Calculated properties

copper difluoride (CuF2) in P21/c by r²SCAN → calculated band gap 1.35 eV
AlB2-type ytterbium diboride by GGA-PBE → volume 11.6 Å³ per atom; vs observed: volume = 11.38 Å³/atom (diffraction)
InKBr2 in Pnma by r2SCAN+rVV10 → magnetization M 0.00 Bohr magnetons per atom
CdCu2Mn4P4 in Pmm2 by r²SCAN → calculated band gap 0.00 eV
α-cristobalite silicon(IV) oxide, P = 3 GPa by PET-OMAD-S (machine-learned potential) → incompressibility 28 GPa; vs observed: SiO2 (P41212) at ambient pressure: bulk modulus = 16.4 GPa (single crystal, Brillouin scattering)
OsC2 in Pmmn by GGA-PBEsol → volume 10.8 Å³ per atom
pyrite-type magnesium difluoride by r²SCAN → D_calc 3.44 g cm⁻³, decomposition energy (negative if stable) 57 meV per atom, E_coh 4.93 eV atom⁻¹; vs observed: MgF2 (P42/mnm): cohesive energy = 352 kcal/mol, or 5.088 eV per atom; MgF2 (sellaite, P42/mnm): density = 3.15 g/cm³ (298 K)
LuBi3O6 in R3 by HSE → calculated band gap 3.26 eV
beta-gallium oxide hydroxide by r2SCAN+D4 → calculated band gap 4.20 eV; vs observed: GaO(OH) (Pnma): band gap = 5.27 eV (film)
Pd2CdLi2O4 in C2/m by r²SCAN → enthalpy of formation -1.18 eV atom⁻¹
SrAlO4B in Pccn by GGA-PBEsol → volume 13.7 Å³ per atom
Cd(OH)F in Pmn21 by r2SCAN, for one domain at 0 K → absolute c-axis piezoelectric strain coefficient d33 0.6 pC/N
Na4Li6Cr5F24 in Fddd by r2SCAN+U → volume 11.7 Å³ per atom
SrGa4As4 in P-3m1 by HSE → enthalpy of formation -0.58 eV atom⁻¹
orthorhombic NiLi2O2, start: r²SCAN by G0W0@r2SCAN → min. Eg^dir (G0W0, r2SCAN start) 3.16 eV, G₀W₀/r²SCAN gap difference Eg(direct) − Eg(fundamental) 0.25 eV
CoMnSmSi2 in I-4m2 by r²SCAN → rigidity modulus 88 GPa, Young's modulus 208 GPa
U7As2N10 in P-3m1 by the Hubbard-I limit (on PBEsol, with multiplets scaled as the lanthanides' are) → valence of the f ion in the Hubbard-I limit 4, energy to transfer an electron from the valence band to the f shell (Hubbard-I) 2.1 eV
BaSr2 in P-3m1 by isotropic Eliashberg theory in PBEsol → isotropic Eliashberg Tc 0.0 K
Fe4YAs2 in Pnnm, double counting: fixed, kelvin: 600 by PBEsol+DMFT at 600 K with a fixed double counting, paramagnetic → DMFT-calculated electronic gap of the paramagnet 0.0 eV, DMFT mass renormalization 3.9, DMFT-calculated electronic heat capacity coefficient per f.u. 172.0 mJ/(mol K²), largest dynamically screened local magnetic moment along a single axis in the paramagnetic phase (DMFT) 1.8 μ_B, largest equal-time local moment along one axis in DMFT 2.32 μ_B
Re3FeTi4 in Im-3m by PET-OMAD-S (machine-learned potential) → transverse elastic wave velocity in the polycrystal 2.533 km s⁻¹, θD^el 349.7 K
hafnium nitride iodide (HfNI) in R-3m by r2SCAN+D4 → calculated band gap 1.24 eV
Be4SrO5 in C2 by r2SCANh → enthalpy of formation -2.98 eV atom⁻¹
B2 RuSc, +1% equibiaxial strain in (001) by GGA-PBEsol (remark: without LO-TO splitting) → highest phonon wavenumber at q = 0 (without LO–TO splitting) 214 1/cm
common salt (NaCl) by GGA-PBE → Hill-averaged Poisson ratio 0.250, speed of sound (longitudinal, polycrystalline) 4.510 km s⁻¹, transverse elastic wave velocity in the polycrystal 2.605 km s⁻¹, θD^el 301.9 K; vs observed: Poisson's ratio = 0.252 (rock salt, 297 K, Hill average from single-crystal constants, resonance), longitudinal speed of sound = 4.6 km/s (halite), transverse speed of sound = 2630 m/s (halite), Debye temperature = 281 K (rock salt)